| Compound | Symmetry | Case | Functional | Result | measured |
|---|---|---|---|---|---|
| 3C-SiC | F-43m | -2% uniaxial strain along [110] | PBEsol on HSE06 bands+SOC | spherically averaged electron mobility μn (300 K) 2376 cm²/Vs; electron mobility μe in the loading direction at T = 300 K 2027 cm²/Vs; μn (⊥ stress, avg., 300 K) 2550 cm²/Vs; isotropically averaged hole mobility (T = 300 K) 374.0 cm²/Vs; 300 K mobility of holes in the loading direction 784.0 cm²/Vs; average μh normal to the stress axis at 300 K 169.0 cm²/Vs | unstrained SiC (3C, F-43m): hole mobility 40 cm²/(V s) (298 K); unstrained SiC (F-43m): electron mobility 800 cm²/(V s) (295 K, Hall mobility) |
| antifluorite lithium sulphide | Fm-3m, No. 225 | -2.4% biaxial strain in the (111) plane | PBEsol on HSE06 bands+SOC | spherically averaged electron mobility μn (300 K) 150.8 cm²/Vs; mean mobility of electrons parallel to the strained plane at T = 300 K 154.2 cm²/Vs; cross-plane electron mobility (normal to the strained plane, 300 K) 144.1 cm²/Vs | - |